Simulation summary

1. WPd12 (Im-3): PET-MAD-S 1.6 (machine-learned potential) K0 168 GPa
2. Ca₅Cu₂Ag (No. 140): r²SCAN width of the photon-energy range with hyperbolic dispersion 0.00 eV, avg. Im ε_inter for λ from 800 to 2500 nm 38
3. KSnAs (P63mc): r²SCAN+rVV10 and r²SCAN wavenumber of the most intense infrared band 187 cm⁻¹, integrated intensity of the strongest infrared absorption band 222 km/mol, total IR intensity 333 km/mol, maximum polar-mode LO frequency ωLO 219 cm⁻¹
4. sodium indate (No. 166), at 600 K: r²SCAN lattice thermal conductivity 5.0 W/(m·K), κL (isotopically pure) 5.1 W/(m·K), lattice thermal conductivity at a grain size of 100 nm 4.1 W/(m·K), phonon thermal diffusivity Dph 1.6 mm²/s, volumetric heat capacity at constant volume 3.19 MJ/(m³ K), anharmonic phonon linewidth as a percentage of phonon frequency (weighted by heat capacity) 5.5
5. MoMn₂PtN (No. 123): r²SCAN ρλ along the worst axis 8.98 ×10⁻¹⁶ Ω m²
6. LaMg₆Ga₂ (No. 123): r²SCAN cell volume per atom 22.8 Å³/atom
7. ilmenite-type magnesium metagermanate: HSE theoretical band gap 5.94 eV [experimental value: MgGeO3 (Pbca): optical gap 5.68 eV (polycrystal, 295 K, diffuse reflectance)]
8. ordered CaSe₀.₂S₀.₈ (No. 12): r²SCAN low-frequency dielectric constant 10.9
9. L12 ThRh₃ (111) covered by rhombohedral As (0001): r²SCAN+rVV10 work of separation 2.24 J/m2, smallest cross-interface atomic separation 2.32 Å, contact potential difference V_CPD 0.56 eV
10. Ca₅Pd₃ (No. 140): r²SCAN DOS at EF 0.50 per eV per atom
11. 1T-HfS2 (P-3m1): r²SCAN's bands fitted to HSE06's (with spin-orbit coupling) bandgap of the input band structure (HSE06 with SOC) 1.57 eV
12. Ti₅RhSb₂ (No. 140): r²SCAN Ti 3d electron count per atom (filled states) 3.0, occupied Ti 3d band center relative to the Fermi level -1.62 eV, Rh 4d electron count per atom (filled states) 8.2, occupied Rh 4d band center relative to the Fermi level -3.23 eV, Sb 5s electron count per atom (filled states) 1.5, occupied Sb 5s band center relative to the Fermi level -10.50 eV
13. SrVHTeO₆ (No. 14): r²SCAN constant-volume specific heat (Cv, 298 K) 0.488 J g⁻¹ K⁻¹
14. TaCo₂Cu (No. 123): r²SCAN 5d-projected local density of states at the Fermi level per eV per tantalum atom 0.17, 3d-projected local density of states at the Fermi level per eV per cobalt atom 0.090, 3d-projected local density of states at the Fermi level per eV per copper atom 0.047
15. K₄ThO₄ (No. 12): GGA-PBEsol Debye temperature from elastic constants 246.4 K
16. Tl2ZnI4 (P21), neutral Zn vacancy, 28-atom cell, from the pure elements: HSE (remark: doubtful: it includes the strain energy of another functional's geometry) energy of formation 3.28 eV